Crystal	Symmetry	experiment	Functional	Result
V2O5	#12	-	r²SCAN+rVV10	shear modulus 40 GPa; modulus of elasticity 102 GPa
zinc-blende MnTe	-	MnTe (F-43m): Young's modulus = 34 GPa (film, nanoindentation on the), bulk modulus = 37 GPa (film, from Brillouin-scattering elastic constants); MnTe (hexagonal, P63/mmc): density = 6 g/cm³ (298 K)	r²SCAN+rVV10	shear modulus 11.5 GPa; modulus of elasticity 31.7 GPa; Poisson ratio (ν) 0.37; calculated density 4.91 g/cm³; bulk modulus 42.2 GPa; universal elastic anisotropy (A_U) 0.64
Y2GaSi3	#44	-	r2SCAN meta-GGA	shear modulus 39.7 GPa; modulus of elasticity 104 GPa; Poisson ratio (ν) 0.31; calculated density 4.71 g/cm³; bulk modulus 87.6 GPa; universal elastic anisotropy (A_U) 0.28
Ni3Cu	#65	-	r2SCAN meta-GGA	shear modulus 88.5 GPa; modulus of elasticity 232 GPa; Poisson ratio (ν) 0.31; calculated density 9.29 g/cm³; bulk modulus 205 GPa; universal elastic anisotropy (A_U) 1.3
CaLa3In4	#123	-	r2SCAN meta-GGA	shear modulus 20.7 GPa; modulus of elasticity 54.1 GPa; Poisson ratio (ν) 0.31; calculated density 6.29 g/cm³; bulk modulus 47.4 GPa; universal elastic anisotropy (A_U) 4.0
SiI4	Pa-3	-	r2SCAN meta-GGA	shear modulus 3 GPa; modulus of elasticity 6 GPa
FeOF	#26	FeOF (rutile, P42/mnm): density = 4.56 g/cm³ (X-ray density, X-ray cell)	r²SCAN+U	shear modulus 64.6 GPa; modulus of elasticity 169 GPa; Poisson ratio (ν) 0.31; calculated density 4.58 g/cm³; bulk modulus 146 GPa; universal elastic anisotropy (A_U) 0.99
Ca3Mn3N5	#2	-	r2SCAN meta-GGA	shear modulus 47.9 GPa; modulus of elasticity 125 GPa; Poisson ratio (ν) 0.30; calculated density 4.01 g/cm³; bulk modulus 102 GPa; universal elastic anisotropy (A_U) 0.77
ZrNbAl2	#62	-	r2SCAN meta-GGA	shear modulus 67.3 GPa; modulus of elasticity 171 GPa; Poisson ratio (ν) 0.27; calculated density 5.37 g/cm³; bulk modulus 122 GPa; universal elastic anisotropy (A_U) 0.88
Ti3NbC4	#65	Ti0.75Nb0.25C (alloy, Fm-3m): Young's modulus = 497 GPa (nanoindentation)	r2SCAN meta-GGA	shear modulus 208 GPa; modulus of elasticity 499 GPa; Poisson ratio (ν) 0.20; calculated density 5.66 g/cm³; bulk modulus 276 GPa; universal elastic anisotropy (A_U) 0.01
Y3Pd2Au	#11	-	r2SCAN meta-GGA	shear modulus 27.8 GPa; modulus of elasticity 75.5 GPa; Poisson ratio (ν) 0.36; calculated density 8.20 g/cm³; bulk modulus 89.2 GPa; universal elastic anisotropy (A_U) 0.24
YAgZnAl	#216	-	r2SCAN meta-GGA	shear modulus 31.2 GPa; modulus of elasticity 83.6 GPa; Poisson ratio (ν) 0.34; calculated density 6.37 g/cm³; bulk modulus 88.2 GPa; universal elastic anisotropy (A_U) 0.31
NiPt2P6	#61	-	r2SCAN meta-GGA	shear modulus 127 GPa; modulus of elasticity 306 GPa
La3Al2Ge4	C2/m	-	r2SCAN meta-GGA	shear modulus 25.7 GPa; modulus of elasticity 68.9 GPa; Poisson ratio (ν) 0.34; calculated density 6.02 g/cm³; bulk modulus 70.1 GPa; universal elastic anisotropy (A_U) 4.1
Ba2C3	#12	-	r²SCAN+rVV10	shear modulus 23.4 GPa; modulus of elasticity 61.5 GPa
Mg2CdO3	#164	-	r2SCAN meta-GGA	shear modulus 90 GPa; modulus of elasticity 227 GPa
La3Ag4Si2	#12	-	r2SCAN meta-GGA	shear modulus 32.9 GPa; modulus of elasticity 85.9 GPa; Poisson ratio (ν) 0.31; calculated density 6.91 g/cm³; bulk modulus 70.7 GPa; universal elastic anisotropy (A_U) 0.28
Y2PtGe	#11	-	r2SCAN meta-GGA	shear modulus 47.6 GPa; modulus of elasticity 122 GPa; Poisson ratio (ν) 0.29; calculated density 8.09 g/cm³; bulk modulus 95.0 GPa; universal elastic anisotropy (A_U) 0.63
ErBiV2W2O12	#4	-	r²SCAN+U	shear modulus 86 GPa; modulus of elasticity 220 GPa
Mg2SnS	#166	-	r2SCAN meta-GGA	shear modulus 39.0 GPa; modulus of elasticity 96.4 GPa; Poisson ratio (ν) 0.24; calculated density 3.94 g/cm³; bulk modulus 60.4 GPa; universal elastic anisotropy (A_U) 0.29
La3Ni4Sn2	C2/m	-	r2SCAN meta-GGA	shear modulus 23.1 GPa; modulus of elasticity 63.3 GPa; Poisson ratio (ν) 0.37; calculated density 7.63 g/cm³; bulk modulus 80.6 GPa; universal elastic anisotropy (A_U) 1.7
Fe3O2(PO4)2	P21/c	-	r²SCAN+U	shear modulus 47.9 GPa; modulus of elasticity 126 GPa; Poisson ratio (ν) 0.31; calculated density 3.76 g/cm³; bulk modulus 106 GPa; universal elastic anisotropy (A_U) 1.1
Tm3Ir	#62	-	r2SCAN meta-GGA	shear modulus 26.5 GPa; modulus of elasticity 70.7 GPa
Sc2TiTe4	#12	-	r²SCAN+rVV10	shear modulus 32.1 GPa; modulus of elasticity 79.0 GPa; Poisson ratio (ν) 0.23; calculated density 5.58 g/cm³; bulk modulus 48.9 GPa; universal elastic anisotropy (A_U) 0.31
Zr2TaGe2	P4/mbm	-	r2SCAN meta-GGA	shear modulus 101 GPa; modulus of elasticity 248 GPa
Na2Sn2S3	#8	-	r²SCAN+rVV10	shear modulus 16.0 GPa; modulus of elasticity 39.7 GPa; Poisson ratio (ν) 0.24; calculated density 3.56 g/cm³; bulk modulus 24.8 GPa; universal elastic anisotropy (A_U) 0.56
C12H12CuN4O4	#15	-	r²SCAN+rVV10	shear modulus 7.3 GPa; modulus of elasticity 19.3 GPa; Poisson ratio (ν) 0.31; calculated density 1.83 g/cm³; bulk modulus 16.1 GPa; universal elastic anisotropy (A_U) 3.7
Ca2PtZn3	#194	-	r2SCAN meta-GGA	shear modulus 34.9 GPa; modulus of elasticity 90.3 GPa; Poisson ratio (ν) 0.29; calculated density 6.92 g/cm³; bulk modulus 72.1 GPa; universal elastic anisotropy (A_U) 0.19
CoRh2IrAl4	#166	-	r2SCAN meta-GGA	shear modulus 101 GPa; modulus of elasticity 261 GPa; Poisson ratio (ν) 0.29; calculated density 9.06 g/cm³; bulk modulus 205 GPa; universal elastic anisotropy (A_U) 0.59
Cu2CdP8	C2/c	-	r²SCAN+rVV10	shear modulus 28 GPa; modulus of elasticity 76 GPa
RbK5Si6B18	#164	-	r2SCAN meta-GGA	shear modulus 86 GPa; modulus of elasticity 199 GPa
V3O4	I4132	-	r2SCAN meta-GGA	shear modulus 83 GPa; modulus of elasticity 214 GPa